Calculations on GaPt6Sr2B (R-3m) with r²SCAN yield a states at the Fermi level per eV per atom of its element (Sr 4d) of 0.17, a states at the Fermi level per eV per atom of its element (Pt 5d) of 0.24, a states at the Fermi level per eV per atom of its element (Ga 4s) of 0.031, a states at the Fermi level per eV per atom of its element (Ga 4p) of 0.29 and a states at the Fermi level per eV per atom of its element (B 2p) of 0.41.
With r²SCAN, we obtain for TiCoN (P4/nmm) a shear modulus of 138 GPa and a Young's modulus of 349 GPa.
Calculations on V2Al2O7 (C2/c) with r2SCAN+U shifted to the HSE06 gap yield a calculated onset above band gap of 0.05 eV, an onset of direct absorption at 10 per μm of 2.65 eV, a direct absorption at 589 nm of 0.00 per μm and an efficiency of an ideal solar cell 0.5 μm thick by direct absorption of 10.5 %.
With GGA-PBEsol, we obtain for ordered SnS0.4Te0.6 (Cm) (remark: without LO-TO splitting) a highest zone-center phonon of 207 cm-1.
With GGA-PBEsol, we obtain for Au3Pt (C2/m) a volume of 16.4 Å³/atom.
Calculations on BaAuSe2O6 (C2/c) with r²SCAN yield a formation energy of -1.24 eV/atom.
Calculations on a (001) slab of RhV (P2/m) (slab thickness = 19.5 Å) with r²SCAN yield a surface energy of 2.60 J/m2.
With r²SCAN, we obtain for AlIn2Pd2 (P-3m1) a mean Bader charge (Pd) of -1.24 e, a mean Bader charge (In) of 0.45 e and a mean Bader charge (Al) of 1.58 e.
With r²SCAN, we obtain for CrMnPt6 (P-6m2) a mean Bader charge (Cr) of 1.18 e, a mean Bader charge (Mn) of 1.13 e and a mean Bader charge (Pt) of -0.38 e.
Calculations on MnBi2Se4 (C2/m) with r2SCAN+rVV10 yield a gap slope with pressure of -57.5 meV/GPa, a calculated gap slope with log volume of 2.08 eV, a calculated least direct gap slope with log volume of 1.23 eV, a log moment slope with log volume of 0.09 and a hydrostatic bulk modulus of 36.1 GPa.
In experiments on K1.5Na0.5MoO4 (C2/c), the volume is 17.14 Å³/atom (290 K, diffraction). Calculations on ordered K1.5Na0.5MoO4 (P-3m1) with r²SCAN yield a volume of 16.9 Å³/atom.
With r2SCAN+rVV10, we obtain for Ni2MnSe3 (P21/m) a states at the Fermi level per eV per atom of its element (Ni 3d) of 0.76, a states at the Fermi level per eV per atom of its element (Mn 3d) of 0.25 and a states at the Fermi level per eV per atom of its element (Se 4p) of 0.41.
With r²SCAN, we obtain for CuNbGe (Pnma) a formation energy of -0.33 eV/atom.
With PET-OMat-S (machine-learned potential), we obtain for SrP (P-6m2) a formation energy of -1.01 eV/atom.
Calculations on the (20-21) surface of Li3Ca2PN4 (P-3m1) with r²SCAN yield a surface energy of 0.61 J/m2.
With rMS-RPBEl, we obtain for HfCoF6 (R-3) a largest spin moment on one atom of 2.780 μB.